Simulation summary

With DFT-r2SCAN, we obtain for LiAc2RhO6 (C2/m) an electrons per atom (filled shells, O 2p) of 4.8 and a band centre from the Fermi level (filled shells, O 2p) of -2.89 eV. Measurements on LiInS2 (Pna21) find a band gap of 3.57 eV (orthorhombic wurtzite-type (beta-NaFeO2 type), single crystal, 300 K, optical absorption edge). Calculations on LiInS2 (Pna21) (on the r2SCAN structure) with r2SCAN with independent particles and HSE06's gap, where absorption reaches 1 per μm yield a calculated optical gap of 3.34 eV. With r2SCAN with HSE06 band edges, we obtain for a magnesium-for-yttrium substitution in Y5ScN6 (C2/m, #12) (4g position, fractional coordinates 0, 0.34, 0, growth environment where the defect forms most readily) a formation energy with Fermi level at valence band top (charge 0) of 1.76 eV and a formation energy with Fermi level at valence band top (charge -1) of 1.76 eV. Measurements on ScAlO3 (perovskite, Pnma) find a shear modulus of 140 GPa (isotropic aggregate). Calculations on ScAlO3 (P-6m2) with DFT-r2SCAN yield a shear modulus of 110 GPa and a Young's modulus of 282 GPa.